Computed values

Formula  Symmetry  System  Functional  Remark  Result  observed
Na2ZnSiO4  Pc  -  r²SCAN  -  root-mean-square displacement of Na along one axis at 0 K 0.065 Å; root-mean-square displacement of Zn along one axis at 0 K 0.043 Å; root-mean-square displacement of Si along one axis at 0 K 0.042 Å; root-mean-square displacement of O along one axis at 0 K 0.059 Å  -
orthorhombic Al16 La2 Pd9  #71  -  r²SCAN  -  hyperbolic spectral bandwidth Δ(ħω) 0.00 eV; interband ε2 averaged over 800–2500 nm 38  -
tetragonal N5 Nb4  #87  uniaxial strain ε = +1.5% along [100]  MACE-MPA-0 (machine-learned potential)  -  strain energy 1.920 meV atom⁻¹; uniaxial stress (tension positive) 3.534 GPa  -
PdTe5  P2/m  -  r2SCAN+rVV10  -  44 component of the elastic stiffness tensor in Voigt notation 19.4 GPa; 55 component of the elastic stiffness tensor in Voigt notation 32.0 GPa; 66 component of the elastic stiffness tensor in Voigt notation 27.2 GPa; 15 component of the elastic stiffness tensor in Voigt notation -9.4 GPa; 25 component of the elastic stiffness tensor in Voigt notation -26.7 GPa; 35 component of the elastic stiffness tensor in Voigt notation -4.1 GPa  -
cubic Cl6 Cs2 Po1  #225  -  LDA  -  effective mass of electrons 0.63 m_e  -
monoclinic Ag1 Au3 I8 Rb2  #15  -  r2SCAN+rVV10  -  11 component of the elastic stiffness tensor in Voigt notation 25.9 GPa; 12 component of the elastic stiffness tensor in Voigt notation 13.8 GPa; 13 component of the elastic stiffness tensor in Voigt notation 9.6 GPa; 22 component of the elastic stiffness tensor in Voigt notation 26.1 GPa; 23 component of the elastic stiffness tensor in Voigt notation 12.8 GPa; 33 component of the elastic stiffness tensor in Voigt notation 24.3 GPa  -
SrCuAs (10-10) [P63/mmc] contacted by NiGe (001) [Pnma]  -  -  r2SCAN+rVV10 with HSE06 band edges  this method failed a lab check: a barrier's change between two metals on one substrate  barrier height ΦBn 0.63 eV; barrier height ΦBp -0.10 eV  -
orthorhombic Ni2 P1 Pt1  #63  -  r²SCAN  -  ħω_p 4.18 eV; Fermi-surface rms average of vF 4.58 ×10⁵ m/s; product of resistivity and mean free path 13.4 ×10⁻¹⁶ Ω m²; plasma frequency along the direction where it is lowest 3.53 eV; plasma frequency along the direction where it is highest 5.22 eV; product of resistivity and electron mean free path along the most favourable axis 8.67 ×10⁻¹⁶ Ω m²  -
K4MnCl6  R-3c  (02-21) surface  r²SCAN  -  surface energy γ 0.24 J m⁻²  -
hexagonal Ba2 Mg12 Zn7  #174  -  r²SCAN  -  volume 22.8 Å³/atom  -
triclinic C4H8Li2O8  #2  hole carriers  r2SCAN + spin-orbit coupling  -  maximum power factor per unit relaxation time (PF/τ) at 300 K 19 ×10¹⁰ W/(m K² s); maximum power factor per unit relaxation time (PF/τ) at 600 K 18 ×10¹⁰ W/(m K² s)  -
cubic Bi3 Ga5 O12  #230  -  r²SCAN  -  density 7.88 g/cm^3; energy above the convex hull of competing phases 25 meV atom⁻¹; crystal binding energy relative to isolated atoms 4.54 eV atom⁻¹  -
Ni(001) on ThO2(111) (fluorite structure)  -  -  r2SCAN+rVV10  -  separation between the metal and substrate slabs 1.76 Å  -
film of Mo (100) [Im-3m] on LaSe (100) [Fm-3m]  -  -  r2SCAN+rVV10  -  interface separation energy 2.32 J m⁻²; shortest interatomic distance across the interface 2.82 Å; contact potential difference (CPD) 1.70 eV  -
orthorhombic Bi1 Ca2 Na3 Sb2 Yb1  #38  -  r2SCAN+rVV10  -  occupied Bi 6p band centre relative to the VBM -2.37 eV; n(Sb 5s) per atom summed over filled states 1.6; occupied Sb 5s band centre relative to the VBM -9.44 eV; n(Sb 5p) per atom summed over filled states 4.6; occupied Sb 5p band centre relative to the VBM -2.53 eV  -
C4H2CoN2O5S  P21  -  r2SCAN+rVV10  -  44 component of the elastic stiffness tensor in Voigt notation 14.1 GPa; 55 component of the elastic stiffness tensor in Voigt notation 18.7 GPa; 66 component of the elastic stiffness tensor in Voigt notation 13.1 GPa; 15 component of the elastic stiffness tensor in Voigt notation -3.1 GPa; 25 component of the elastic stiffness tensor in Voigt notation -4.1 GPa; 35 component of the elastic stiffness tensor in Voigt notation -16.0 GPa  -
rhombohedral Ba2 Ga6 Pd1 Pt1  #166  -  r²SCAN  -  optical absorption per unit volume of a small spherical particle in water between 400 and 700 nm 13 μm²/μm³; optical absorption per unit volume of a small spherical particle in water between 700 and 1350 nm 3.4 μm²/μm³  -
La2CuSi  P21/m  -  r²SCAN  -  net spin moment 0.07 μB/atom  -
CuSO4  Pnma  (010) surface, ending in half a plane of O over half a plane of SO2, half a plane of O and Cu  r²SCAN  -  ESS − EV (filled surface states) 0.23 eV; direction-averaged surface stress (tensile positive) 0.2 N/m  -
film of Tl2PtCl6 (111) [Fm-3m] on CrGeTe3 (0001) [R-3]  -  -  r2SCAN+rVV10 with HSE06 band edges  -  barrier height for holes going from Tl2PtCl6 to CrGeTe3 -2.13 eV  -
orthorhombic Ag1 Al3 Au4 Ca2  #21  indium substituting for aluminum (5-fold site), 1 out of 9  HSE06  -  ΔE_sub 0.48 eV  -
Pnma SrRuO3(100) on P63/mcm Hf5Ge3(10-10)  -  -  r2SCAN+rVV10  -  interface separation energy 4.22 J m⁻²; shortest interatomic distance across the interface 1.93 Å; contact potential difference (CPD) 1.18 eV  -
MoP3O9  Cc  -  r2SCAN+U  -  heat of formation -2.37 eV atom⁻¹  -
cubic Mg2 Sc1 Zn1  #216  neutral scandium vacancy, 32 atoms per supercell, pure elements as reference  SevenNet-l3i5 (machine-learned potential)  -  energy of formation 0.01 eV  -
monoclinic O7 Ta2 Th1  #12  -  r²SCAN  -  root-mean-square displacement of Th along one axis at 298 K 0.067 Å; root-mean-square displacement of Ta along one axis at 298 K 0.058 Å; root-mean-square displacement of O along one axis at 298 K 0.093 Å  -
monoclinic Se3 Si1 Y1  #14  selenium vacancy, Wyckoff site 4e at 0.28, 0.69, 0.93, growth conditions giving the lowest defect formation energy  r2SCAN with HSE06 band edges  further charges may be stable  defect formation energy at the valence band maximum (q = -4) 10.93 eV  -
I41/amd YVO4(100) on Ibam Ba2ZnAs2(010)  -  -  r2SCAN+rVV10  -  interface separation energy 0.707 J m⁻²; shortest interatomic distance across the interface 2.78 Å; interface dipole Δ 1.75 eV  -
Cu2InAlTe4  I-42m  -  r2SCAN+rVV10  -  root-mean-square displacement of Cu along one axis at 0 K 0.053 Å; root-mean-square displacement of In along one axis at 0 K 0.042 Å; root-mean-square displacement of Al along one axis at 0 K 0.054 Å; root-mean-square displacement of Te along one axis at 0 K 0.039 Å  -
monoclinic Ag2 Hg1 Se2 Si1 Te2  #5  -  r2SCAN+rVV10 and r2SCAN  -  Tr(ε∞)/3 9.89  -
rhombohedral Al4 As4 Cd1 Se1  #160  -  HSE06  -  ε∞ 7.81; index of refraction (n) 2.80; birefringence Δn 0.038; electronic zero-frequency reflectivity R(0) 0.224; optical polarizability 39.5 Å³ per formula unit  -
LaOBr  P4/nmm  -  PBEsol  -  volume 20.7 Å³/atom  volume = 21.07 Å³/atom (diffraction)
ZnGaPO  Pca21  -  r²SCAN  -  min. optical phonon freq. at Γ (imag. as negative) 84.90 cm-1; average ε∞ 7.198; isotropically averaged refractive index n(λ → ∞) 2.683  -